r²SCAN run on tetragonal intermetallic ScMgRh4Al2 in P4/mmm, no. 123 finished: a-axis plasma energy = 4.2 eV, plasma frequency ωp along c = 4.5 eV
PBEsol + SOC run on cubic MgPd2Sb (magnesium palladium antimonide) in Fm-3m, no. 225 finished: plasma frequency ωp = 5.6 eV, ⟨v_F²⟩^(1/2) = 0.79 ×10⁶ m/s, electronic density of states N(EF) for both spin directions = 0.33 per eV per atom, dimensionless electron–phonon coupling (EPC) strength λ = 0.68, transport electron-phonon coupling constant = 0.81, energy below which phonons contribute 50% of the transport coupling constant λtr = 6.6 meV; vs experimental value: electron–phonon coupling constant 0.56 (full Heusler (MnCu2Al type), ceramic, by McMillan's formula, heat capacity with inverted McMillan formula)
r²SCAN run on Y4ZnS3 in I4/mmm finished: plasma frequency ωp = 2.5 eV, ⟨v_F²⟩^(1/2) = 0.43 ×10⁶ m/s, electronic density of states N(EF) for both spin directions = 0.29 per eV per atom, dimensionless electron–phonon coupling (EPC) strength λ = 0.18, transport electron-phonon coupling constant = 0.20, energy below which phonons contribute 50% of the transport coupling constant λtr = 19 meV
r²SCAN run on hexagonal Ti4AlCN2 in P63/mmc, no. 194 finished: plasma frequency ωp = 2.1 eV, ⟨v_F²⟩^(1/2) = 0.21 ×10⁶ m/s, Allen–Dynes logarithmically averaged phonon energy = 39 meV, coupling-weighted RMS phonon energy = 48 meV, Eliashberg function moment 2∫ω α²F(ω) dω = 1000 meV², λ-weighted median phonon energy = 37 meV
r²SCAN run on monoclinic Zr2NiAs (zirconium nickel arsenide) in P21/m, no. 11 finished: plasma frequency ωp = 2.9 eV, ⟨v_F²⟩^(1/2) = 0.32 ×10⁶ m/s, electronic density of states N(EF) for both spin directions = 0.58 per eV per atom, dimensionless electron–phonon coupling (EPC) strength λ = 0.35, transport electron-phonon coupling constant = 0.37, energy below which phonons contribute 50% of the transport coupling constant λtr = 18 meV
r²SCAN run on orthorhombic V3GaC (vanadium gallium carbide) in Cmcm, no. 63 finished: a-axis plasma energy = 2.9 eV, ωp (E ∥ b) = 2.2 eV, plasma frequency ωp along c = 3.0 eV
r²SCAN run on rhombohedral Zr2AlC (zirconium aluminum carbide) in R-3m, no. 166 finished: plasma frequency ωp = 4.0 eV, ⟨v_F²⟩^(1/2) = 0.61 ×10⁶ m/s, electronic density of states N(EF) for both spin directions = 0.29 per eV per atom, dimensionless electron–phonon coupling (EPC) strength λ = 0.37, transport electron-phonon coupling constant = 0.38, energy below which phonons contribute 50% of the transport coupling constant λtr = 16 meV
PBEsol + SOC run on tetragonal MgPdPt4Sb (magnesium palladium platinum antimonide) in P4/mmm, no. 123 finished: a-axis plasma energy = 4.2 eV, plasma frequency ωp along c = 4.2 eV
r²SCAN run on tetragonal YRh4B4 (yttrium rhodium boride) in P42/nmc, no. 137 finished: a-axis plasma energy = 4.1 eV, plasma frequency ωp along c = 3.2 eV
PBEsol + SOC run on AuCd-type MoIr finished: plasma frequency ωp = 6.4 eV, ⟨v_F²⟩^(1/2) = 0.58 ×10⁶ m/s, Allen–Dynes logarithmically averaged phonon energy = 21 meV, coupling-weighted RMS phonon energy = 22 meV, Eliashberg function moment 2∫ω α²F(ω) dω = 230 meV², λ-weighted median phonon energy = 23 meV
GGA-PBEsol run on hexagonal Ca2Ni12As7 (calcium nickel arsenide) in P-6, no. 174 finished: plasma frequency ωp = 2.5 eV, ⟨v_F²⟩^(1/2) = 0.21 ×10⁶ m/s, electronic density of states N(EF) for both spin directions = 0.73 per eV per atom, dimensionless electron–phonon coupling (EPC) strength λ = 0.43, transport electron-phonon coupling constant = 0.45, energy below which phonons contribute 50% of the transport coupling constant λtr = 14 meV
r²SCAN run on V7Ge in Pm-3 finished: plasma frequency ωp = 2.8 eV, ⟨v_F²⟩^(1/2) = 0.20 ×10⁶ m/s, electronic density of states N(EF) for both spin directions = 1.05 per eV per atom, dimensionless electron–phonon coupling (EPC) strength λ = 0.68, transport electron-phonon coupling constant = 0.69, energy below which phonons contribute 50% of the transport coupling constant λtr = 26 meV
GGA-PBEsol run on orthorhombic NdRe4Si2 (neodymium rhenium silicide) in Pnnm, no. 58 finished: plasma frequency ωp = 2.7 eV, ⟨v_F²⟩^(1/2) = 0.31 ×10⁶ m/s, electronic density of states N(EF) for both spin directions = 0.45 per eV per atom, dimensionless electron–phonon coupling (EPC) strength λ = 0.47, transport electron-phonon coupling constant = 0.42, energy below which phonons contribute 50% of the transport coupling constant λtr = 15 meV
PBEsol + SOC run on Rh2Sb in Pnma finished: a-axis plasma energy = 2.1 eV, ωp (E ∥ b) = 2.3 eV, plasma frequency ωp along c = 2.9 eV
r²SCAN run on Mg3Ni2Al in Fd-3m finished: plasma frequency ωp = 4.5 eV, ⟨v_F²⟩^(1/2) = 0.56 ×10⁶ m/s, Allen–Dynes logarithmically averaged phonon energy = 22 meV, coupling-weighted RMS phonon energy = 26 meV, Eliashberg function moment 2∫ω α²F(ω) dω = 110 meV², λ-weighted median phonon energy = 22 meV
GGA-PBEsol run on monoclinic Ni4GeSi3 in P21/m, no. 11 finished: plasma frequency ωp = 5.2 eV, ⟨v_F²⟩^(1/2) = 0.69 ×10⁶ m/s, electronic density of states N(EF) for both spin directions = 0.26 per eV per atom, dimensionless electron–phonon coupling (EPC) strength λ = 0.21, transport electron-phonon coupling constant = 0.25, energy below which phonons contribute 50% of the transport coupling constant λtr = 21 meV
GGA-PBEsol run on Fe3Ge in Fm-3m finished: ωp for majority-spin electrons = 3.3 eV, majority-spin electronic density of states N_↑(EF) = 0.18 per eV per atom, electron-phonon coupling strength in the majority-spin channel = 0.13, majority-spin transport electron-phonon coupling constant = 0.13, minority-spin plasma energy = 2.6 eV, Fermi-level DOS of minority-spin electrons = 0.45 per eV per atom
r²SCAN run on orthorhombic intermetallic NdCoAl4 in Pmma, no. 51 finished: a-axis plasma energy = 2.0 eV, ωp (E ∥ b) = 1.8 eV, plasma frequency ωp along c = 2.1 eV
r²SCAN run on alpha-ZrSi in Pnma finished: plasma frequency ωp = 2.8 eV, ⟨v_F²⟩^(1/2) = 0.50 ×10⁶ m/s, Allen–Dynes logarithmically averaged phonon energy = 26 meV, coupling-weighted RMS phonon energy = 30 meV, Eliashberg function moment 2∫ω α²F(ω) dω = 140 meV², λ-weighted median phonon energy = 23 meV
r²SCAN run on tetragonal intermetallic Mg2Pt in I4/mcm, no. 140 finished: a-axis plasma energy = 4.8 eV, plasma frequency ωp along c = 3.6 eV
r²SCAN run on rhombohedral Sc2AsS in R-3m, no. 166 finished: plasma frequency ωp = 4.9 eV, ⟨v_F²⟩^(1/2) = 0.69 ×10⁶ m/s, electronic density of states N(EF) for both spin directions = 0.37 per eV per atom, dimensionless electron–phonon coupling (EPC) strength λ = 0.32, transport electron-phonon coupling constant = 0.41, energy below which phonons contribute 50% of the transport coupling constant λtr = 24 meV
r²SCAN run on tetragonal PrRhGe3 (praseodymium rhodium germanide) in I4mm, no. 107 finished: plasma frequency ωp = 4.1 eV, ⟨v_F²⟩^(1/2) = 0.64 ×10⁶ m/s, electronic density of states N(EF) for both spin directions = 0.32 per eV per atom, dimensionless electron–phonon coupling (EPC) strength λ = 0.43, transport electron-phonon coupling constant = 0.42, energy below which phonons contribute 50% of the transport coupling constant λtr = 13 meV
r²SCAN run on trigonal ErAl2Ge2 (erbium aluminum germanide) in P-3m1, no. 164 finished: a-axis plasma energy = 5.9 eV, plasma frequency ωp along c = 1.8 eV
r²SCAN run on tetragonal intermetallic CaMg2Au4 in I4/mmm, no. 139 finished: plasma frequency ωp = 5.4 eV, ⟨v_F²⟩^(1/2) = 0.88 ×10⁶ m/s, Allen–Dynes logarithmically averaged phonon energy = 9.2 meV, coupling-weighted RMS phonon energy = 14 meV, Eliashberg function moment 2∫ω α²F(ω) dω = 57 meV², λ-weighted median phonon energy = 7.8 meV
GGA-PBEsol run on cubic intermetallic Co2CrAl in Fm-3m, no. 225 finished: ωp for majority-spin electrons = 2.5 eV, majority-spin electronic density of states N_↑(EF) = 1.29 per eV per atom, electron-phonon coupling strength in the majority-spin channel = 0.57, majority-spin transport electron-phonon coupling constant = 0.78
r²SCAN run on beta-WB finished: plasma frequency ωp = 7.4 eV, ⟨v_F²⟩^(1/2) = 0.76 ×10⁶ m/s, Allen–Dynes logarithmically averaged phonon energy = 24 meV, coupling-weighted RMS phonon energy = 36 meV, Eliashberg function moment 2∫ω α²F(ω) dω = 870 meV², λ-weighted median phonon energy = 19 meV
r²SCAN run on orthorhombic intermetallic HfAu3 in Pmmn, no. 59 finished: plasma frequency ωp = 4.8 eV, ⟨v_F²⟩^(1/2) = 0.63 ×10⁶ m/s, electronic density of states N(EF) for both spin directions = 0.40 per eV per atom, dimensionless electron–phonon coupling (EPC) strength λ = 0.39, transport electron-phonon coupling constant = 0.41, energy below which phonons contribute 50% of the transport coupling constant λtr = 8.9 meV
PBEsol + SOC run on AlB2-type TaB2 finished: plasma frequency ωp = 8.9 eV, ⟨v_F²⟩^(1/2) = 0.94 ×10⁶ m/s, electronic density of states N(EF) for both spin directions = 0.31 per eV per atom, dimensionless electron–phonon coupling (EPC) strength λ = 0.89, transport electron-phonon coupling constant = 0.85, energy below which phonons contribute 50% of the transport coupling constant λtr = 18 meV
r²SCAN run on tetragonal intermetallic YCoGa5 in P4/mmm, no. 123 finished: a-axis plasma energy = 5.2 eV, plasma frequency ωp along c = 3.7 eV
r²SCAN run on hexagonal Nb3AsTe3 in P63/m, no. 176 finished: plasma frequency ωp = 1.6 eV, ⟨v_F²⟩^(1/2) = 0.28 ×10⁶ m/s, Allen–Dynes logarithmically averaged phonon energy = 15 meV, coupling-weighted RMS phonon energy = 18 meV, Eliashberg function moment 2∫ω α²F(ω) dω = 93 meV², λ-weighted median phonon energy = 14 meV
r²SCAN run on CrB-type ThRh finished: plasma frequency ωp = 5.5 eV, ⟨v_F²⟩^(1/2) = 0.66 ×10⁶ m/s, Allen–Dynes logarithmically averaged phonon energy = 8.9 meV, coupling-weighted RMS phonon energy = 11 meV, Eliashberg function moment 2∫ω α²F(ω) dω = 41 meV², λ-weighted median phonon energy = 9.4 meV
r²SCAN run on C14 Laves phase CaCd2 finished: plasma frequency ωp = 4.3 eV, ⟨v_F²⟩^(1/2) = 0.66 ×10⁶ m/s, electronic density of states N(EF) for both spin directions = 0.40 per eV per atom, dimensionless electron–phonon coupling (EPC) strength λ = 0.29, transport electron-phonon coupling constant = 0.29, energy below which phonons contribute 50% of the transport coupling constant λtr = 10 meV